cotunnite-type PbBr2 (Pnma): theory against experiment

Heat capacity at 300 K. Experiment gives 80.12 J/(mol K) (heat capacity, 298 K), 79.088 J/(mol K) (heat capacity, 298 K), 80.1 J/(mol K) (heat capacity, 298 K) and 77.1 J/(mol K) (heat capacity, 273 K). Calculations give 76.56 J/(K mol PbBr2) with r²SCAN, 76.68 J/(K mol PbBr2) with PET-OMAD-S (machine-learned potential) and 76.14 J/(K mol PbBr2) with PBEsol.

Density. Experiment gives 6.676 g/cm³ (273 K), 6.66 g/cm³ (given as specific gravity), 6.69 g/cm³ (orthorhombic, 298 K) and 6.667 g/cm³. Calculations give 6.75 g/cm³ with HSEsol, 6.9 g/cm³ with HSE06+D3, 6.69 g/cm³ with optB86b-vdW, 6.64 g/cm³ with rev-vdW-DF2, 6.73 g/cm³ with r2SCAN+rVV10, 6.818 g/cm³ with PBEsol and 6.44 g/cm³ with r²SCAN.

Band gap. Measurements give 4.1 eV (8 K, two-photon excitation spectroscopy), 4.23 eV (from exciton spectrum), 3.97 eV (optical gap, 8 K, polarized reflectance) and 3.93 eV (optical gap, 8 K, two-photon excitation spectroscopy). Calculations give 3.21 eV with revPBE+D3, 3.40 eV with MS2, 3.98 eV with G0W0 with spin-orbit coupling, 4.88 eV with G₀W₀@HSE06, on the r2SCAN+rVV10 structure, 3.57 eV with r2SCAN+D3, 3.03 eV with optB88-vdW, 5.52 eV with QSGW, on the r2SCAN+rVV10 structure, 4.25 eV with GW (G₀W₀@r2SCAN), 3.04 eV with PBEsol, 3.94 eV with HSEsol, 2.95 eV with LDA, 3.54 eV with r²SCAN, 2.69 eV with BLYP and 2.66 eV with PBE.

Formation energy. Experiment gives -278.7 kJ/mol, or -0.9628 eV/atom (formation enthalpy, orthorhombic, 298 K), -66.5 kcal/mol, or -0.9612 eV/atom (formation enthalpy, 298.15 K, 3rd law analysis, electromotive force) and -66.2 kcal/mol, or -0.957 eV/atom (formation enthalpy, PbCl2 type, 298 K). Calculations give -0.938 eV/atom with PBE, -1.004 eV/atom with PBE0, -0.908 eV/atom with vdW-DF-cx, -1.063 eV/atom with r²SCAN, -0.963 eV/atom with revPBE, -0.876 eV/atom with LDA, -1.127 eV/atom with LAK, -0.927 eV/atom with optB86b-vdW, -1.055 eV/atom with r2SCAN+rVV10, -0.976 eV/atom with HSEsol, -0.882 eV/atom with PBEsol, -1.001 eV/atom with HSE06, -0.964 eV/atom with r2SCAN, corrected for spin-orbit coupling and -0.976 eV/atom with BEEF-vdW.

Volume. Experiment gives 30.32 Å³/atom (diffraction) and 30.34 Å³/atom (diffraction). Calculations give 42.42 Å³/atom with PBE, 30.23 Å³/atom with vdW-DF3-opt2, 33.07 Å³/atom with PBE0, 28.2 Å³/atom with LDA, 31.53 Å³/atom with r²SCAN, 52.05 Å³/atom with revPBE, 30.52 Å³/atom with r2SCAN+D3, 31.55 Å³/atom with PET-OMATPES (a learned potential that was trained on r2SCAN), at its own relaxed structure and not DFT's, 29.52 Å³/atom with vdW-DF-C09, 29.8 Å³/atom with PBEsol, 33.09 Å³/atom with HSE06, 30.59 Å³/atom with rev-vdW-DF2, 31.6 Å³/atom with PET-MAD (a learned potential that was trained on r2SCAN), at its own relaxed structure and not DFT's and 30.75 Å³/atom with revTPSS.

Entropy at 300 K. Measurements give 161.5 J/(mol K) (standard entropy, orthorhombic, 298 K). Calculations give 156.5 J/(K mol PbBr2) with PBEsol, 159.8 J/(K mol PbBr2) with PET-OMAD-S (machine-learned potential) and 159.3 J/(K mol PbBr2) with r²SCAN.